| crystal | space group | functional | volume [Å³ per atom] | experimental value |
|---|---|---|---|---|
| Fe3Se4 | C2/m | r2SCAN | 20.6 | volume = 17.70 Å³/atom (diffraction) |